Ba2YAg5S6 in C2/m
functional: r2SCAN
centroid of the occupied S 3p PDOS (E_VBM = 0): -2.65 eV

Ca2Au5Si2 in P4/mmm
functional: r2SCAN
incompressibility: 91 GPa

FeCo10B3 in Fm-3m, (111)-oriented surface
functional: r2SCAN
specific surface energy: 2.44 J/m²

silver thioarsenate in Pmn21, silver interstitial
functional: DD-RSH-CAM
(+/−) CTL above the VBM: 1.72 eV
(+/−) CTL below the CBM: 0.25 eV

Fr2LiCrF6 in P-3m1
functional: r²SCAN+U
saturation magnetisation μ_0M_s: 0.20 T

SrAg2 in Imma
functional: r2SCAN
CIE L*: 85
a* (CIELAB colour): -3
CIE b*: 0.00
chroma (C*ab): 3

Cu8SnS8 in P-4m2
functional: r2SCAN
bare conduction-electron plasma energy Ep: 2.84 eV
minimum unscreened ħω_p over polarizations: 2.52 eV
lowest-energy plasmon: 1.69 eV
width of the transparency window above the plasmon: 0.00 eV
fraction of incident sunlight absorbed by an opaque specimen: 58 %
visible light transmittance of a 10 nm film: 77 %

SnVO(PO4) in P-1, 119Sn Mössbauer spectrum
functional: r2SCAN
isomer shift (IS) at the Sn site relative to CaSnO3 or SnO2: 3.70 mm/s
Sn quadrupole splitting: 2.43 mm/s
electric field gradient Vzz at Sn: -28.4 ×10²¹ V/m²
ηQ(Sn): 0.43

CdHg2Zn2Se5 in I-4m2, +2% (001) biaxial strain, out-of-plane dimension fixed
functional: Stillinger-Weber (force field)
lowest q = 0 optical phonon frequency ν_opt (minus sign if imaginary): 41.78 cm^-1

FeCuSb2O6 in R3
functional: HLE17
remark: doubtful: the run may have ended in a false, metastable or unconverged electronic or spin state
DOS within ~0.2 eV of EF: 0.708 states/eV per atom
spin polarisation near the Fermi level: -14.73 %
maximum site-projected spin moment: 2.203 Bohr magnetons

Y2Ga3Al3(BO3)8 in P1
functional: r2SCAN
Bader partial charge averaged over Y sites: 2.32 e
Bader partial charge averaged over Ga sites: 2.09 e
Bader partial charge averaged over Al sites: 2.61 e
Bader partial charge averaged over B sites: 2.43 e
Bader partial charge averaged over O sites: -1.59 e

durangite (NaAlAsO4F)
functional: r2SCAN
volume per atom: 11.1 Å³/atom
measured: volume 10.93 Å³/atom (diffraction)